First-principles data

* AuV7 in Pm-3, no. 200: r2SCAN meta-GGA absorption of a small sphere in water (400 to 700 nm) 12 μm²/μm³, absorption of a small sphere in water (700 to 1350 nm) 2.9 μm²/μm³
* FeVHf in Imma, no. 74: r2SCAN + SOC orbital moments (spins along a, Hf) -0.002 μB
* PbSr2Ba2GeS8 in Pm, no. 6: PET-OMat-S (machine-learned potential) volume 29.0 Å³ per atom
* MoTlH2Cl8 in P-1, no. 2: r2SCAN+U+rVV10 shifted to the HSE06 gap refractive index at long wavelengths 2.20, electronic permittivity 4.84, refractive index at 589 nm 2.62, birefringence at long wavelengths 0.218, birefringence at 589 nm 0.385, onset of direct absorption at 1 per μm 1.47 eV
* TiAs2 in I4/mcm: r2SCAN meta-GGA permittivity at 633 nm (ε1) 19, permittivity at 633 nm (ε2) 28
* Y2Si2O7 in Pnma, no. 62: r2SCAN meta-GGA shear modulus 66.8 GPa, Young's modulus 169 GPa, Poisson ratio 0.27, density 4.09 g/cm³, hydrostatic bulk modulus 119 GPa, universal anisotropy index 0.52 [lab value: Y2Si2O7 (C2/m): shear modulus = 65 GPa, Poisson's ratio = 0.32; Y2Si2O7 (beta (type C), C2/m): Young's modulus = 188 GPa (ceramic, 300 K, nanoindentation); Y2Si2O7 (phase not stated): density = 4.06 g/cm³; Y2Si2O7 (γ, P21/c): bulk modulus = 112 GPa (ceramic)]
* GdScS3 in Pnma: r2SCAN shifted to the HSE06 gap refractive index at 589 nm (along a) 2.84, refractive index at 589 nm (along b) 2.76, refractive index at 589 nm (along c) 2.77
* Ir2CoY8 in C2/m, no. 12: r2SCAN meta-GGA interband ε2 (3 eV) 10, interband ε2 (5 eV) 5.6
* ZnWTi2 in Fm-3m, no. 225: r2SCAN meta-GGA electron-phonon coupling constant λ 0.705, electrons' mean free path at 300 K 3.316 nm
* Ag4Au3 in Immm, no. 71: r2SCAN meta-GGA lattice constant a 2.904 Å, lattice constant b 4.125 Å, lattice constant c 20.33 Å, density 13.94 g/cm³, mean distance to the nearest neighbour 2.896 Å, shortest distance from Ag to its first shell of neighbours 2.890 Å
* NiFrBr3 in P63/mmc, no. 194, V_Fr (q = 0) defect, 30-atom cell, from the pure elements: r2SCAN+rVV10 (remark: doubtful: it includes the strain energy of another functional's geometry) defect formation energy 5.14 eV
* Ga2MgS4 in I-4, no. 82: r2SCAN meta-GGA electron density of states mass 0.30 m_e, effective density of conduction states at 300 K 4.1e+18 per cm³, distance to the next conduction band 0.43 eV, hole mass 1.6 m_e, hole density of states mass 3.0 m_e, effective density of valence states at 300 K 1.3e+20 per cm³